Calculated properties

LDA gives LiCu2Ge in Fm-3m an atomic volume of 11.9 Å³ per atom. As measured, it has a volume of 12.78 Å³/atom (diffraction). PBEsol predicts that Li in Im3̄m (pressurized to 2 GPa) has an atomic volume of 17.9 Å³ per atom. When Li (Im-3m) at ambient pressure is measured, the volume is 21.63 Å³/atom (293 K, diffraction). MACE-MPA-0 (machine-learned potential) gives Pb₂SnSe₂S in Fmm2 an atomic volume of 28.4 Å³ per atom. r²SCAN gives TiFeCo₂Al₂ intermetallic in P3̄m1 an atomic volume of 11.7 Å³ per atom.